{"compound": "ScAg2BiS4 (scandium silver bismuth sulfide)", "space_group": "P2/m", "method": "r2SCAN", "cell parameter a [Å]": 6.714, "cell length b [Å]": 3.891, "lattice constant c [Å]": 6.849, "D_calc [g/cc]": 5.934, "mean nearest-neighbour distance [Å]": 2.691, "β (conventional cell) [°]": 110.7}
{"compound": "Mo3TaSe4Te4", "space_group": "P1", "method": "r2SCAN+rVV10", "cell parameter a [Å]": 3.456, "cell length b [Å]": 5.989, "lattice constant c [Å]": 14.08}
{"compound": "KAsSe2", "space_group": "Cc", "method": "RPBE", "cell parameter a [Å]": 8.162, "cell length b [Å]": 11.972, "lattice constant c [Å]": 13.151, "lattice angle β [°]": 106.64}
{"compound": "SrGa2S4 (strontium gallium sulfide)", "space_group": "Fddd", "measured": "a = 12.222, b = 20.501, c = 20.843 Å (orthorhombic layered, single crystal, 293 K, Fddd setting, single-crystal XRD, on the paper's own axes)", "method": "BEEF-vdW", "cell parameter a [Å]": 12.424, "cell length b [Å]": 20.861, "lattice constant c [Å]": 21.290}
{"compound": "MnNi6Ga", "space_group": "P4/mmm", "system": "Cr substituting for Mn, 1 in 4", "method": "PBEsol", "cell parameter a [Å]": 3.516, "lattice constant c [Å]": 6.995, "average bond length at the dopant site (12 nearest neighbors) [Å]": 2.447, "per-atom volume change ΔV/V0 [%]": -0.366}
{"compound": "AuSn3Sb (gold tin antimonide)", "space_group": "P21/c", "method": "r2SCAN", "cell parameter a [Å]": 10.33, "cell length b [Å]": 4.466, "lattice constant c [Å]": 12.47, "D_calc [g/cc]": 8.005, "mean nearest-neighbour distance [Å]": 2.770, "β (conventional cell) [°]": 103.2}
{"compound": "LiTlCl2 (lithium thallium chloride)", "space_group": "Cmcm", "system": "(010)-plane biaxial strain: +3%", "method": "r2SCAN", "cell parameter a [Å]": 4.158, "cell length b [Å]": 13.88, "lattice constant c [Å]": 7.314, "D_calc [g/cc]": 4.440, "mean nearest-neighbour distance [Å]": 2.599, "minimum first-shell distance around Tl [Å]": 3.263}
{"compound": "wurtzite cadmium monosulfide", "space_group": "P63mc", "system": "under uniaxial strain of -2% in the [11-20] direction", "measured": "unstrained CdS (P63mc): density = 4.82 g/cm³ (300 K); unstrained CdS (hexagonal, P63mc): a = 4.136, c = 6.714 Å (300 K)", "method": "r2SCAN", "cell parameter a [Å]": 4.177, "lattice constant c [Å]": 6.805, "D_calc [g/cc]": 4.737, "mean nearest-neighbour distance [Å]": 2.541, "minimum first-shell distance around S [Å]": 2.541, "maximum distance from S to its first-shell neighbors [Å]": 2.549}
{"compound": "Rh7Pd", "space_group": "Fm-3m", "system": "Au substituting for Pd, 1 in 4", "method": "r2SCAN", "cell parameter a [Å]": 7.651, "average bond length at the dopant site (12 nearest neighbors) [Å]": 2.730, "per-atom volume change ΔV/V0 [%]": 0.557}
{"compound": "Al2Ga2N3P", "space_group": "Cm", "method": "r2SCAN", "cell parameter a [Å]": 12.30, "cell length b [Å]": 3.317, "lattice constant c [Å]": 5.738, "D_calc [g/cc]": 4.259, "mean nearest-neighbour distance [Å]": 1.979, "β (conventional cell) [°]": 117.4}
{"compound": "Ca4Au5Si3 (calcium gold silicide)", "space_group": "Cm", "system": "Ge_{Si} defect (site 3 of 3), sublattice concentration 1/9", "method": "r2SCAN", "cell parameter a [Å]": 10.54, "cell length b [Å]": 4.461, "lattice constant c [Å]": 10.59, "average bond length at the dopant site (4 nearest neighbors) [Å]": 2.674, "per-atom volume change ΔV/V0 [%]": 0.408}
{"compound": "Ba2Ga3Si (barium gallium silicide)", "space_group": "P6/mmm", "system": "(11-20)-plane biaxial strain: -3%", "method": "r2SCAN", "remark": "doubtful: two programs disagree under PBEsol", "cell parameter a [Å]": 8.499}
{"compound": "Ba2IrCuAl4", "space_group": "Amm2", "method": "r2SCAN", "cell parameter a [Å]": 7.300, "cell length b [Å]": 4.234, "lattice constant c [Å]": 12.35, "D_calc [g/cc]": 5.554, "mean nearest-neighbour distance [Å]": 2.704, "minimum first-shell distance around Ir [Å]": 2.533}
{"compound": "intermetallic Ni13Au3", "space_group": "Amm2", "system": "Li_{Au} defect (next to 2 Au and 10 Ni), sublattice concentration 1/6", "method": "PBEsol", "cell parameter a [Å]": 7.056, "cell length b [Å]": 7.201, "lattice constant c [Å]": 7.231, "average bond length at the dopant site (12 nearest neighbors) [Å]": 2.516, "per-atom volume change ΔV/V0 [%]": -1.895}
{"compound": "SrAg2GeS4", "space_group": "Pmn21", "system": "-1.5% biaxial strain in the (100) plane", "measured": "unstrained SrAg2GeS4 (tetragonal, I-42m): density = 4.688 g/cm³ (calculated from X-ray cell)", "method": "HSE06", "cell parameter a [Å]": 9.270, "cell length b [Å]": 6.555, "lattice constant c [Å]": 6.396, "D_calc [g/cc]": 4.309, "mean nearest-neighbour distance [Å]": 2.380, "minimum first-shell distance around S [Å]": 2.195}
{"compound": "Ag8P (silver phosphide)", "space_group": "I4/mmm", "method": "r2SCAN", "cell parameter a [Å]": 8.646, "lattice constant c [Å]": 4.118}